| crystal | symmetry | case | method | remark | result | lab value |
|---|---|---|---|---|---|---|
| IOF3 | P212121 | (011) surface, ending in F over F and F, from the bulk band edges | HSE | - | surface EA 4.2 eV | - |
| tetragonal Ba2ZnSn7 | P-4m2 | - | r²SCAN | - | enthalpy of formation -0.3 eV/atom | - |
| BeSiSb2 | I-42d | - | r2SCAN+rVV10 | - | average QTAIM charge of Be 1.46 e; average QTAIM charge of Si 0.15 e; average QTAIM charge of Sb -0.81 e | - |
| monoclinic CaPm3Mn4O12 | Pm | - | HSE | 4f levels left out | calculated band gap 0.0 eV | - |
| Zr2TiMo3N6 | P312 | - | GGA-PBEsol | - | compression modulus 314 GPa | - |
| NaCaNdF6 | P3 | - | r²SCAN | - | enthalpy of formation -4.1 eV/atom | - |
| rock-salt SnSe | Fm-3m | B substituting for Sn, 1 in 16 | PET-OMat-S (machine-learned potential) | - | energy of substitution 1.9 eV | - |
| trigonal TlFeOsO6 | P312 | - | r2SCAN+U | - | absorptive part of the interband relative permittivity at 3 eV 6.1; absorptive part of the interband relative permittivity at 5 eV 3.8 | - |
| triclinic Hg2ReO5 | P-1 | - | r2SCAN+rVV10 | - | single-crystal elastic constant C45 3.9 GPa; single-crystal elastic constant C46 -1.7 GPa; single-crystal elastic constant C56 -1.7 GPa | - |
| tetragonal NbIr | P4/mmm | - | B3LYP | - | atomic volume 16 Å³/atom | volume = 15.67 Å³/atom (diffraction) |
| hexagonal KGe3TaO9 | P-6c2 | - | r²SCAN | signs depend on the cell's orientation | piezoelectric coefficient e22 -0.06 C m⁻² | - |
| Mo3N | P-6m2 | - | rMS-RPBEl | - | near-Fermi-level density of states (DOS, window half-width ≈ 0.2 eV) 1.125 states/eV per atom; mean magnitude of the group velocity on the Fermi surface 2.920 10⁵ m/s | - |
| monoclinic Tl2Cu2MnBr6 | C2/m | - | r2SCAN+U+rVV10 | - | atomic volume 28 Å³/atom | - |
| ZrSi contact on Ge(110) | - | - | r2SCAN with HSE06 band edges | - | ΦBn 0.458 eV; ΦBp 0.195 eV | - |
| trigonal La3Ag2In | P-3m1 | - | r²SCAN | - | magnetisation μ0M 0.027 T; spin polarization at the Fermi level 28 % | - |
| cubic HfZrRuRh | F-43m | - | r²SCAN | - | compression modulus 190 GPa | - |